Computed values

1. Ca₃ZnTaNbO₉ in P3m1, trigonal: r²SCAN formation enthalpy -3.0 eV per atom
2. C₃H₅F₆FeN₄O₃P in P-1, triclinic: r²SCAN+rVV10 Bader volume averaged over Fe sites 11.0 Å³, Bader volume averaged over C sites 9.1 Å³, Bader volume averaged over P sites 2.2 Å³, Bader volume averaged over O sites 15.6 Å³, Bader volume averaged over N sites 13.8 Å³, Bader volume averaged over H sites 6.1 Å³
3. Ca4RhCu3 in Pmm2: r²SCAN reflectivity at 450 nm 49 %, reflectivity at 550 nm 58 %, reflectivity at 633 nm 57 %, reflectivity at 650 nm 57 %
4. TlNpCl₆ in P-31c, trigonal: r²SCAN+rVV10 calculated minimum direct band gap 0.88 eV
5. La6MoO12 in R-3: MACE-MPA-0 (machine-learned potential) VRH shear modulus G 47.23 GPa, Young's modulus E in the Hill approximation 125.0 GPa, c11 177.6 GPa, c12 94.58 GPa, c13 80.59 GPa, c33 190.1 GPa
6. NaFe₄N₄ in P-3m1, trigonal, (10-11) facet: r²SCAN surface energy 1.5 J/m²
7. NaCeVO₅ in C2/c, monoclinic: r²SCAN number of 5d electrons per cerium atom in filled states 1.4, Ce 5d-band center vs. VBM (occupied states) -2.63 eV, number of 4f electrons per cerium atom in filled states 0.9, Ce 4f-band center vs. VBM (occupied states) -1.12 eV, number of 3d electrons per vanadium atom in filled states 2.9, V 3d-band center vs. VBM (occupied states) -3.19 eV
8. La2MoO6 in Ccce: GGA-PBEsol theoretical density 5.930 g/cm³, average nearest-neighbor distance 2.035 Å, lattice parameter along the a axis 5.743 Å, length of lattice vector b 15.93 Å, lattice parameter c 5.750 Å, mean bond length between the La site and its 6 nearest neighbours 2.478 Å
9. fcc zirconium: PBEsol+SOC DOS within ~0.2 eV of EF 1.429 states/eV per atom, mean carrier speed at the Fermi energy 5.059 10⁵ m/s
10. SrZn2In in Pmma: r²SCAN CIELAB lightness 84, CIE 1976 a* coordinate -1, b* value 1, chroma in the CIE L*a*b* colour space 1
11. TiP₂S₈Cl₂ in P2₁/c, monoclinic: r²SCAN+rVV10 atomic volume 25 Å³ per atom
12. TiFeIr₂ in P4/mmm, tetragonal: r²SCAN+SOC anisotropy constant K 6.81 MJ/m³, magnetic anisotropy energy (MAE) 2.4 meV per magnetic atom
13. Cs₂RbCaF₅ in Immm, orthorhombic: r²SCAN shifted to the HSE06 gap direct-transition absorption onset at α = 1 × 10⁴ cm⁻¹ 7.60 eV, calculated energy difference ΔE (absorption onset minus band gap) 0.15 eV, direct-transition absorption onset at α = 10 × 10⁴ cm⁻¹ 8.67 eV, α_direct at λ = 589 nm 0.00 per μm, ideal solar cell efficiency η (thickness L = 0.5 μm, direct absorption) 0.0 %
14. Bi₂OS₂ in P4/nmm, tetragonal, T = 300 K: r²SCAN+rVV10 median speed of the phonons responsible for heat conduction along the easiest heat-flow direction 1.8 km s⁻¹, median relaxation time of heat-carrying phonons along the highest-κ direction 3.8 ps
15. Ba₈RhP₃Br₄ in R-3m, rhombohedral: r²SCAN+rVV10 E_hull 0.0 meV atom⁻¹, cohesive energy per atom 4.18 eV per atom, theoretical density 4.64 g/cm³
16. DyMn2Si2 in I4/mmm: r²SCAN C_abs/V of a small sphere in water (400–700 nm) 15 μm²/μm³, C_abs/V of a small sphere in water (700–1350 nm) 5.3 μm²/μm³
17. Ba₂Sr₂BiSbO in I4mm, tetragonal: r²SCAN+rVV10 elastic constant C11 82.6 GPa, elastic constant C12 26.8 GPa, elastic constant C13 21.0 GPa, elastic constant C33 66.6 GPa, elastic constant C44 20.3 GPa, elastic constant C66 41.0 GPa
18. YSiF₇ in P2₁, monoclinic: r²SCAN Fröhlich coupling constant α for electrons 13.3, Fröhlich α (holes) 19.0, average longitudinal optical (LO) phonon energy 62 meV
19. TiZr₃SSe₇ in P3m1, trigonal, +1% biaxial strain parallel to (0001): r²SCAN+D3(BJ) total energy per atom referenced to zero strain 2.120 meV atom⁻¹, average in-plane stress (tensile positive) 1.381 GPa
20. TiAuAl in P6₃/mmc, hexagonal: r²SCAN free-carrier plasma frequency 2.82 eV, vF,rms 3.02 ×10⁵ m/s, interconnect figure of merit ρλ 20.5 ×10⁻¹⁶ Ω m², ωp,min 2.21 eV, largest principal plasma frequency 3.76 eV, best-axis ρλ 12.3 ×10⁻¹⁶ Ω m²
21. zinc pyrovanadate (Zn₂V₂O₇) in P-1, triclinic, (01-1) facet, O termination above 2 O, from the bulk band edges: r²SCAN E_vac − E_VBM 7.4 eV
22. HfMnGe in P-62m, hexagonal, (11-21) facet, MnGe termination above Hf: r²SCAN workfunction 4.2 eV
23. Na₂CdInO₄ in P2/m, monoclinic: r²SCAN In–O nearest-neighbor distance 2.18 Å, Cd–O nearest-neighbor distance 2.26 Å, Na–O nearest-neighbor distance 2.39 Å
24. LaPt₃Si in I4mm, tetragonal: r²SCAN formation enthalpy -1.2 eV per atom
25. GdNbO4 in I41/a: HSE largest local magnetic moment (spin contribution) 6.843 Bohr magnetons
26. KMg(NH)(NH₂) in Pnma, orthorhombic, electron transport: HSE06+SOC maximum S²σ/τ at room temperature 2.7 ×10¹⁰ W/(m K² s), maximum S²σ/τ at 600 K 7.4 ×10¹⁰ W/(m K² s), maximum S²σ/τ at 900 K 13 ×10¹⁰ W/(m K² s)
27. bismuth nickel manganese oxide (Bi₂NiMnO₆) in C2/c, monoclinic, T = 600 K: r²SCAN+U lattice component of thermal conductivity (κl) 1.5 W m⁻¹ K⁻¹, lattice thermal conductivity κ_pure of isotopically pure material 1.5 W m⁻¹ K⁻¹, κL at 100 nm grain size 1.4 W m⁻¹ K⁻¹, thermal diffusivity α (lattice only) 0.46 mm²/s, volumetric heat capacity at constant volume 3.32 MJ/(m³ K), heat-capacity-weighted relative anharmonic linewidth (% of phonon frequency) 7.7
28. Ca₂CuZn₂P₃ in P6₃/mmc, hexagonal, carbon substituting for phosphorus, Wyckoff 4f, x = 1/3, y = 2/3, z = 0.07, chemical potentials most favourable to this defect: r²SCAN with HSE06 band edges E_f(q = 0, EF = E_VBM) 2.02 eV, E_f(q = -1, EF = E_VBM) 2.04 eV
29. ferric arsenate (FeAsO₄) in Imma, orthorhombic: HSE maximum absolute local magnetic moment on Fe (atomic-sphere integration) 4.08 Bohr magnetons; vs experimental value: FeAsO4 (P21/c): ordered moment = 4.01 μB (for Fe, 4.2 K, time-of-flight neutron powder diffraction)
30. germanium disulfide (GeS₂) in I-42d, tetragonal, under uniaxial strain of +2.4% in the [110] direction: r²SCAN (remark: without LO-TO splitting) highest optical phonon frequency at Γ 405 cm^-1
31. Cs₂KTlCl₄ in P2/m, monoclinic: r²SCAN+rVV10 density of states effective mass for electrons 0.72 mₑ, NC (300 K) 1.5e+19 per cm³, energy separation to the next conduction band 0.79 eV, mh 2.2 mₑ, density-of-states mass md* for holes 2.4 mₑ, effective DOS Nv (T = 300 K) 9.1e+19 per cm³
32. perovskite strontium stannate in Pnma, orthorhombic: r²SCAN, averaged at 300 K, over all directions ⟨mh*⟩ 2.07 mₑ